DFT results

PtGaAl2 (space group Cmcm); HSE06; volume per atom 16.5 Å^3/atom
cubic Laves phase ScCo2; r2SCAN; volume per atom 13.7 Å^3/atom [observed: volume = 13.63 Å³/atom (diffraction)]
Fe5B2Si (space group I4/mcm); PBEsol; volume per atom 9.5 Å^3/atom
Hg3CdS2Te2 (space group Cm); r2SCAN; volume per atom 30.6 Å^3/atom
SrCaO4 (space group C2); LDA; volume per atom 13.1 Å^3/atom
La6CoNiSn2 (space group I4/mmm); r2SCAN; volume per atom 30.4 Å^3/atom
NaLi2BrI2 (space group I4/mmm), pressurized to 4 GPa; PET-OMat-S (machine-learned potential); volume per atom 23.7 Å^3/atom
Zr2PtAu (space group P21/m); r2SCAN; volume per atom 19.8 Å^3/atom